alpha-CsSO2F (Pnma) was studied in DFT-r2SCAN, where its mean Cs Bader volume equals 36.2 Å^3, its mean S Bader volume equals 14.7 Å^3, its mean O Bader volume equals 18.7 Å^3 and its mean F Bader volume equals 17.1 Å^3.
Ca2Ni16In (R3m) was studied in DFT-r2SCAN, where its saturation magnetic polarisation Js equals 0.39 T and its spin polarisation P(EF) equals -71 %.
Within DFT-r2SCAN, Cu2ZnSnTe2Se2 (P1) is found to have an average volume per atom of 25.8 Å^3/atom.
Within DFT-r2SCAN, SbB2O4F (P32) is found to have an E_hull of 8 meV/atom, a cohesive energy of 5.71 eV per atom, a ρ_calc of 4.45 g cm⁻³ and an energy of formation including the spin-orbit interaction of -2.304 eV per atom.
Within r2SCAN with hybrid band edges, the interface between a-Si0.8Nd0.2O1.9 and 4H-SiC (remark: a learned potential made the glass; 4f levels left out) is found to have a valence band offset (barrier for holes) of 2.368 eV.
Bi2MgIrO6 (P21/c) was studied in DFT-r2SCAN, where its G-modulus equals 59.5 GPa, its E equals 150 GPa, its Poisson's ratio equals 0.26, its ρ_calc equals 9.69 g cm⁻³, its B equals 106 GPa and its universal elastic anisotropy (AU) equals 0.19.
Al3Ga3S6TeSe2 (Cm) (+3% equibiaxial strain in (001), other strain components zero) was studied in r2SCANh, where its calculated minimum vertical band gap equals 1.669 eV.
Within r2SCAN+U, CaMnO3 (R-3) is found to have a mean Ca Bader volume of 11.5 Å^3, a mean Mn Bader volume of 6.9 Å^3 and a mean O Bader volume of 13.1 Å^3.
Mg2In2Bi3 (P-1) was studied in r2SCAN+rVV10, where its lightness in the CIE L*a*b* color space equals 84, its a* (CIELAB colour) equals -1, its CIELAB b* equals 2 and its chroma (C*ab) equals 2.
Within DFT-r2SCAN, the ZnO(0001)–Ti2AlC interface is found to have an energy per unit interface area of -4.73 J m⁻².
Y2Au3Al4Si2 (Cmmm) was studied in DFT-r2SCAN, where its principal component of the electric field gradient at the yttrium site equals 2.34 ×10²¹ V/m², its EFG asymmetry (Y) equals 0.47 and its principal component of the electric field gradient at the silicon site equals 2.82 ×10²¹ V/m².
In experiments on unstrained Pb2CoTeO6 (monoclinic ordered double perovskite, P21/c), the ordered moment is 2.43 μB (for Co, 5 K, neutron powder diffraction). Within DFT-PBEsol, Pb2CoTeO6 (R-3) (+1.2% axial strain in the [0001] direction) is found to have a largest atomic spin magnetic moment of 2.535 Bohr magnetons, an energy difference ΔE with respect to the unstrained lattice of 0.895 meV/atom and a uniaxial tensile stress (negative in compression) of 2.047 GPa.
Zn7Al (I4/mmm) was studied in DFT-r2SCAN, where its DOS(EF) equals 0.29 per eV per atom.
Within DFT-HSE06, TlHfF7 (P21) is found to have a calculated smallest direct gap of 5.33 eV.
Within DFT-r2SCAN, NiRh4Ge2 (R-3m) is found to have a real part of the dielectric function at 633 nm of -2.0 and an ε2 at 633 nm of 22.
Within DFT-r2SCAN, Ca3Ga2Sn2GeO12 (I41/acd) is found to have a MFP below which phonons contribute 50% of κ_lat at 300 K (r²SCAN, BTE) of 53.6 nm and a four-phonon contribution to the total scattering rate of heat-carrying phonons at 300 K (BTE, r2SCAN) of 3.5 %.